First-principles data

We ran DFT (PBEsol) on TiSnPb<sub>2</sub>O<sub>6</sub> (P4mm) (-1% biaxial strain in the (001) plane) and found that its cell parameter a is 5.558 Å, its unit cell dimension c is 4.242 Å, its ρ is 8.578 g/cm^3, its ⟨d<sub>NN</sub>⟩ is 2.040 Å, its minimum first-shell distance around Ti is 1.751 Å and its maximum distance from Ti to its first-shell neighbors is 1.951 Å.
When GaInAsSb (P4mm) is calculated with DFT (r2SCAN), the cell parameter a is 3.861 Å, the unit cell dimension c is 6.978 Å, the ρ is 6.086 g/cm^3 and the ⟨d<sub>NN</sub>⟩ is 2.660 Å.
We ran DFT (PBEsol) on CuAu-type copper gallium selenide and found that its cell parameter a is 3.922 Å and its unit cell dimension c is 5.586 Å.
When Au3CuSn4 (C2/m) is calculated with DFT (PBE), the cell parameter a is 13.31 Å, the b lattice parameter is 4.388 Å, the unit cell dimension c is 7.542 Å, the ρ is 10.32 g/cm^3, the ⟨d<sub>NN</sub>⟩ is 2.764 Å and the angle β between the conventional lattice vectors a and c is 124.4 °.
When alpha-Zr<sub>2</sub>N<sub>2</sub>S (+3% biaxial strain in the (0001) plane) is calculated with DFT (PBEsol), the cell parameter a is 3.700 Å, the unit cell dimension c is 6.219 Å, the ρ is 5.463 g/cm^3, the ⟨d<sub>NN</sub>⟩ is 2.256 Å, the minimum first-shell distance around S is 2.823 Å and the maximum distance from S to its first-shell neighbors is 3.109 Å. As measured, unstrained Zr2N2S (P-3m1) has a = 3.605, c = 6.421 Å (powder, diffraction).
When the point defect Cd<sub>In</sub> (next to 1 As and 3 P) in CuPt-ordered In<sub>2</sub>PAs (1 in 14) is calculated with DFT (PBEsol), the cell parameter a is 4.217 Å, the unit cell dimension c is 20.77 Å, the mean dopant-site bond length (CN = 4) is 2.573 Å and the volume change per atom is -0.628 %.
When SnAuCu (I4/mmm) is calculated with DFT (PBEsol), the cell parameter a is 4.079 Å, the unit cell dimension c is 12.79 Å, the ρ is 11.84 g/cm^3 and the ⟨d<sub>NN</sub>⟩ is 2.667 Å.
We ran DFT (PBEsol) on wurtzite MgSe (P63mc) (+2% biaxial strain in the (0001) plane) and found that its cell parameter a is 4.304 Å, its unit cell dimension c is 6.631 Å, its ρ is 3.224 g/cm^3, its ⟨d<sub>NN</sub>⟩ is 2.583 Å, its minimum first-shell distance around Se is 2.583 Å and its maximum distance from Se to its first-shell neighbors is 2.591 Å. In experiments on unstrained MgSe (hexagonal, P63mc), a = 4.145, c = 6.723 Å. In experiments on unstrained MgSe (phase not stated), the density is 4.21 g/cm³.
When Cd2SbBr (P3m1) (at 2 GPa) is calculated with PBE+D3(BJ), the cell parameter a is 4.759 Å, the unit cell dimension c is 17.48 Å, the ρ is 6.198 g/cm^3, the ⟨d<sub>NN</sub>⟩ is 2.805 Å, the minimum first-shell distance around Br is 2.751 Å and the maximum distance from Br to its first-shell neighbors is 3.013 Å.
We ran DFT (PBEsol) on wurtzite aluminum nitride (P6<sub>3</sub>mc) (+1.2% biaxial strain in the (0001) plane) and found that its cell parameter a is 3.158 Å, its unit cell dimension c is 4.957 Å, its ρ is 3.179 g/cm^3, its ⟨d<sub>NN</sub>⟩ is 1.910 Å, its minimum first-shell distance around Al is 1.910 Å and its maximum distance from Al to its first-shell neighbors is 1.912 Å. Measurements on unstrained AlN (P63mc) find a = 3.112, c = 4.982 Å (300 K). Measurements on unstrained AlN (wurtzite, P63mc) find a density of 3.2 g/cm³ (technical-grade ceramic, approximate guide value).
We ran DFT (PBEsol) on MgO (Fm-3m) (-2.4% biaxial strain in the (111) plane) and found that its cell parameter a is 4.161 Å, its ρ is 3.718 g/cm^3, its ⟨d<sub>NN</sub>⟩ is 2.081 Å, its minimum first-shell distance around O is 2.081 Å, its maximum distance from O to its first-shell neighbors is 2.081 Å and its lattice strain perpendicular to the (111) planes is 0.839 %. In the lab, unstrained MgO (face-centred cubic, Fm-3m) shows a = 4.213 Å. In the lab, unstrained MgO (periclase, Fm-3m) shows a density of 3.6 g/cm³ (298 K).
When CuCaP (P6<sub>3</sub>/mmc) is calculated with DFT (r2SCAN), the cell parameter a is 4.011 Å, the unit cell dimension c is 7.892 Å, the ρ is 4.066 g/cm^3 and the ⟨d<sub>NN</sub>⟩ is 2.558 Å. Experiment gives it a = 4.055 Å (X-ray diffraction).
We ran DFT (PBEsol) on Ga substituting for Sn in SnSiGe2 (Pmn21) (1 in 8) and found that its cell parameter a is 4.053 Å, its b lattice parameter is 8.207 Å, its unit cell dimension c is 5.826 Å, its mean dopant-site bond length (CN = 4) is 2.458 Å and its volume change per atom is -1.533 %.
When MgGeN<sub>2</sub> (magnesium germanium nitride) (R3m) is calculated with DFT (PBEsol), the cell parameter a is 3.200 Å, the unit cell dimension c is 16.20 Å, the ρ is 4.334 g/cm^3, the ⟨d<sub>NN</sub>⟩ is 1.876 Å, the minimum first-shell distance around Ge is 1.759 Å and the maximum distance from Ge to its first-shell neighbors is 1.994 Å. In the lab, MgGeN2 (Pna21) shows a density of 4.41 g/cm³ (X-ray density, X-ray powder diffraction).
When wurtzite ZnS (P63mc) (+1.5% biaxial strain in the (0001) plane) is calculated with DFT (PBEsol), the cell parameter a is 3.838 Å, the unit cell dimension c is 6.149 Å, the ρ is 4.126 g/cm^3, the ⟨d<sub>NN</sub>⟩ is 2.328 Å, the minimum first-shell distance around Zn is 2.328 Å and the maximum distance from Zn to its first-shell neighbors is 2.338 Å. When unstrained ZnS (wurtzite 2H, P63mc) is measured, the density is 4.09 g/cm³ (X-ray density). When unstrained ZnS (wurtzite, P63mc) is measured, a = 3.811, c = 6.234 Å (300 K).
We ran DFT (PBEsol) on Mg<sub>3</sub>NF<sub>3</sub> (Pm-3m) (+2.4% biaxial strain in the (111) plane) and found that its cell parameter a is 4.262 Å, its ρ is 3.089 g/cm^3, its ⟨d<sub>NN</sub>⟩ is 2.131 Å, its minimum first-shell distance around Mg is 2.131 Å, its maximum distance from Mg to its first-shell neighbors is 2.131 Å and its lattice strain perpendicular to the (111) planes is -1.135 %. In the lab, unstrained Mg3NF3 (cubic, Pm-3m) shows a = 4.216 Å (powder X-ray diffraction) and a density of 3.18 g/cm³ (X-ray density, powder X-ray diffraction).